Computed values

1. Co3 Ir1 (space group Pm-3m), 193Ir Mössbauer resonance: r2SCAN isomer shift against Ir metal (Ir) 0.67 mm/s, quadrupole splitting (Ir) 0.00 mm/s
2. Be2 O5 Tm2 (space group P-1), H at an interstitial site: r2SCAN, against HSE06's band edges (remark: 4f levels left out) defect's donor level, below the conduction-band bottom 1.89 eV, defect's acceptor level, above the valence-band top 3.79 eV, defect's deepest level, from the nearer band edge 1.89 eV, formation energy of interstitial H⁺ at the valence-band top, from H2 gas -2.44 eV
3. Fe1 O1 Sc3 (space group Pm-3m): HSE06 largest spin moment on one atom 3.198 μB
4. Gd1 Se3 Tl1 Zn1 (space group Cmcm): r2SCAN+rVV10 magnetic moment 0.00 μB/atom
5. FeAlGe (space group P42/mmc): r2SCAN density 5.970 g/cm³, mean distance to the nearest neighbour 2.414 Å, lattice constant a 4.018 Å, lattice constant c 5.358 Å, shortest distance from Fe to another atom 2.414 Å
6. Ga4 La2 Sn1 Zn3 (space group P-4m2): r2SCAN unscreened plasma energy of free electrons 3.11 eV, least unscreened plasma energy over polarisations 1.90 eV, lowest plasmon 13.02 eV, plasmonic quality −ε1/ε2 at 633 nm 0.11, sunlight absorbed by an opaque piece 36 %, daylight through a 10 nm film 17 %
7. Co1 Fe4 O8 Zn1 (space group R3m): r2SCAN+U shifted to the HSE06 gap calculated onset above band gap 0.84 eV, onset of direct absorption at 10 per μm 3.48 eV, direct absorption at 589 nm 0.00 per μm, efficiency of an ideal solar cell 0.5 μm thick by direct absorption 3.7 %
8. BaZnO2(10-10)/Ca2SnO4(010) heterojunction: r2SCAN+rVV10 with HSE06 band edges valence offset (film less substrate) 0.98 eV, conduction offset (film less substrate) 0.48 eV
9. NaMnICl2 (space group P21/m): HSE06 calculated band gap 4.39 eV
10. RhSnS (space group P21/c), interstitial H: HSE06 transition level above valence band (+1/0) 0.52 eV, transition level below conduction band (+1/0) 0.03 eV
11. Bi2 Hg1 Sn1 (space group P4/mmm): PBEsol (remark: doubtful) density of states within about 0.2 eV of the Fermi level 0.566 states/eV per atom, mean Fermi velocity 8.703 10⁵ m/s
12. CaLaMg4Ir2 (space group Amm2): r2SCAN (remark: metallic, and in good metals electrons carry most of the heat) bulk over shear modulus 2.10, longitudinal sound speed 4.05 km/s, transverse sound speed 2.19 km/s, mean sound speed 2.44 km/s, Debye temperature 257 K, minimum lattice thermal conductivity 0.59 W/(m K)
13. C4H6AuF6N2P (space group Pa-3), uniaxial strain ∥ [110]: +1%: rVV10 volume 11.5 Å³/atom [expt.: unstrained C4H6AuF6N2P (Pa-3): volume 11.80 Å³/atom (90 K, diffraction)]
14. Ga5 Ge1 Mg6 (space group Cmmm): r2SCAN interband ε2 (3 eV) 17, interband ε2 (5 eV) 2.5
15. Ba2 Ca1 Se4 Sr1 (space group P2/m): r2SCAN+rVV10 gap slope with pressure -45.9 meV/GPa, calculated gap slope with log volume 2.05 eV, calculated least direct gap slope with log volume 2.02 eV, hydrostatic bulk modulus 44.7 GPa
16. Al6 Fe1 Ni5 (space group Cmmm): r2SCAN elastic constant (C44) 137 GPa, elastic constant (C55) 137 GPa, elastic constant (C66) 55.5 GPa